First-principles data

tetragonal Sc2RhPd [P4/mmm] | r2SCAN | permittivity at 633 nm (ε1): -3.3 | permittivity at 633 nm (ε2): 9.6
monoclinic Zr2Ti2Co2In5 [P2/m] | r2SCAN | shear modulus: 61.6 GPa | Young's modulus: 153 GPa | Poisson ratio: 0.24 | density: 7.66 g/cm³ | hydrostatic bulk modulus: 99.8 GPa | universal anisotropy index: 0.29
PdMo(NH3)4O4 [I41/amd] | r2SCAN+rVV10 shifted to the HSE06 gap | refractive index at long wavelengths: 1.73 | electronic permittivity: 3.01 | refractive index at 589 nm: 1.76 | birefringence at long wavelengths: 0.055 | birefringence at 589 nm: 0.060 | Abbe number: 39
Cs4UO2(CO3)3 [C2/c] | r2SCAN | elastic constant (C11): 36.4 GPa | elastic constant (C12): 21.5 GPa | elastic constant (C13): 19.2 GPa | elastic constant (C22): 44.2 GPa | elastic constant (C23): 17.5 GPa | elastic constant (C33): 38.3 GPa
Np2H2SeS [P-3m1] | r2SCAN | electron density of states mass: 0.37 m_e | effective density of conduction states at 300 K: 5.7e+18 per cm³ | distance to the next conduction band of its spin: 0.90 eV | hole mass: 8.4 m_e | hole density of states mass: 15 m_e | effective density of valence states at 300 K: 1.4e+21 per cm³
tetragonal ordered MnCoPdGa0.5Al0.5 [P-4m2] | r2SCAN+rVV10 | density of states within about 0.2 eV of the Fermi level: 0.243 states/eV per atom | spin polarisation near the Fermi level: 48.12 % | largest spin moment on one atom: 3.734 μB
monoclinic Ti2VO5 [C2/c] | r2SCAN+U | mean phonon frequency (Ti): 300 cm-1 | mean phonon frequency (V): 258 cm-1 | mean phonon frequency (O): 436 cm-1
tetragonal SrLa2Cr2O7 [I4/mmm] | r2SCAN+U and HSE06 | strongest infrared line: 607 cm-1 | strongest infrared line's intensity: 3106 km/mol | total infrared intensity: 11579 km/mol | highest polar longitudinal frequency: 765 cm-1
tetragonal MnTiMoO6 [P4_2nm] | HSE06 | calculated least direct gap: 1.40 eV
K7Nb(SO4)6 [R-3] | HSE06 | calculated least direct gap: 4.50 eV | calculated band gap with spin-orbit coupling: 4.46 eV
FeGa2Se4 [P-42m] | r2SCAN | isochoric specific heat at 298 K: 0.322 J/(g K)
monoclinic CuCd(SeO3)2 [P2_1/c] | vdW-DF2 | volume: 15.7 Å³/atom; vs observed: volume = 14.13 Å³/atom (293 K, diffraction)
Ba4InN [Cmcm] | r2SCAN+rVV10 | plasma frequency: 1.73 eV | rms Fermi velocity: 2.69 ×10⁵ m/s | resistivity times mean free path: 47.0 ×10⁻¹⁶ Ω m² | lowest plasma frequency: 1.18 eV | highest plasma frequency: 1.97 eV | resistivity times mean free path along best axis: 38.1 ×10⁻¹⁶ Ω m²
orthorhombic BaAu10Sn [Pmmm] | r2SCAN | resistivity times mean free path along worst axis: 20.8 ×10⁻¹⁶ Ω m²
V8Au [I4/mmm] | r2SCAN | states at Fermi level with spin-orbit coupling: 0.93 per eV per atom
cubic LaZn(110)/hexagonal Li3As(0001) junction | r2SCAN+rVV10 (remark: this method failed a lab check: work of separation) | work of separation: 0.90 J/m²